In experiments on Au (Fm-3m), the linear thermal expansion coefficient is 14.2 10⁻⁶/K (fcc, 293 K), the Grüneisen parameter is 2.9 (298 K, from compiled expansion), the heat capacity is 25.6 J/(mol K) (300 K) and the standard entropy is 11.3 cal/(mol K) (single crystal, 298 K). PBEsol gives face-centered cubic gold (Au) a coefficient of linear expansion at 300 K averaged over the three principal axes of 14.63 10⁻⁶/K, a Grüneisen constant γ at 300 K of 3.174, a constant-pressure heat capacity at 300 K of 25.73 J/(mol K) and an entropy (298.15 K) of 48.04 J/(mol K). As measured, Be (P63/mmc) has a standard entropy of 9.5 J/(mol K) (hcp, 298 K). PET-OMAD-S (machine-learned potential) gives beryllium (Be) [P6_3/mmc] an entropy (298.15 K) of 8.975 J/(mol K).